Computed values

- HfZnP (P3m1, trigonal): r2SCAN+rVV10 volume 17.2 Å³/atom
- K3FeS3 (P21/c, monoclinic): r2SCAN+rVV10 volume 26.7 Å³/atom
- CsV3O8 (P21/m): DFT (r2SCAN) volume 14.7 Å³/atom
- Rb2SeBr4I2 (C2/m, monoclinic): DFT (PBEsol) volume 34.7 Å³/atom
- ordered Hf0.5Ti0.5Se2 (P2/m, monoclinic), (100) biaxial strain, ε = -1%: HSE06+D3(BJ) volume 21.7 Å³/atom
- Pb2HgS3 (C2/m, monoclinic): r2SCAN+rVV10 volume 25.1 Å³/atom
- Pd2Ni3 (R-3m, rhombohedral): DFT (PBEsol) volume 12.3 Å³/atom
- Ga2Te2S (Cc, monoclinic): r2SCAN+rVV10 volume 28.7 Å³/atom
- Fe3Pt (I4/mmm, tetragonal): DFT (r2SCAN) volume 13.2 Å³/atom; vs lab value: Fe3Pt (Pm-3m): volume 12.97 Å³/atom (diffraction)
- Ba2CeRuO6 (Fm-3m): DFT (r2SCAN) volume 15.0 Å³/atom
- CuW3Mo3O18 (P3): DFT (r2SCAN) volume 14.6 Å³/atom
- La2Pd5Au12 (R-3m, rhombohedral): DFT (r2SCAN) volume 19.0 Å³/atom
- RbAgSe (P4/nmm, tetragonal): DFT (r2SCAN) volume 28.3 Å³/atom
- Pd6BeSb2 (P-62m, hexagonal): DFT (r2SCAN) volume 15.7 Å³/atom
- FeZn6 (Fm-3m, cubic), (111) biaxial strain, ε = +3%: DFT (PBEsol) volume 14.7 Å³/atom
- PdVTe2 (Pmna, orthorhombic): r2SCAN+rVV10 volume 23.6 Å³/atom
- PtSO4 (C2/c, monoclinic): hybrid DFT (HSE06) volume 15.1 Å³/atom
- ordered Ga0.75Al0.25As0.25Sb0.75 (P3m1, trigonal), under uniaxial strain of -1% in the [11-20] direction: PET-OMAD-S (machine-learned potential) volume 27.1 Å³/atom
- TiGeSi2O8 (Immm, orthorhombic): r2SCAN+D3(BJ) volume 8.8 Å³/atom
- Ti4GaC2O (P-6m2, hexagonal): AM05 volume 11.5 Å³/atom
- Hf3SeS2 (Cmcm, orthorhombic): SOGGA11 volume 18.0 Å³/atom
- Ca2Eu2P2O (I4/mmm, tetragonal): DFT (r2SCAN) volume 22.7 Å³/atom
- Ta4MoSe10 (Cm, monoclinic): r2SCAN+rVV10 volume 21.9 Å³/atom
- Ag2BiGaSe4 (I-4, tetragonal): DFT (PBEsol) volume 27.4 Å³/atom
- perovskite GdCrO3: r2SCAN+U volume 11.2 Å³/atom; vs lab value: volume 11.13 Å³/atom (diffraction)
- CaRhF6 (R-3, rhombohedral): DFT (r2SCAN) volume 14.6 Å³/atom
- ordered Mg0.4Hg0.2Zn0.4S (I-4m2, tetragonal): DFT (r2SCAN) volume 22.0 Å³/atom
- In3Al2Sb2As3 (R3m), -2% uniaxial strain along [1-100]: PET-MAD-S 1.6 (machine-learned potential) volume 28.4 Å³/atom
- RbLiFe2O4 (R3): r2SCAN+U volume 15.5 Å³/atom
- CrAu4 (I4/m, tetragonal): DFT (PBEsol) (remark: not the ground state) volume 16.4 Å³/atom
- Y2Zn2TaN5 (P21/m, monoclinic): DFT (r2SCAN) volume 13.6 Å³/atom
- MgPd2Si (Pnma, orthorhombic): DFT (r2SCAN) volume 15.6 Å³/atom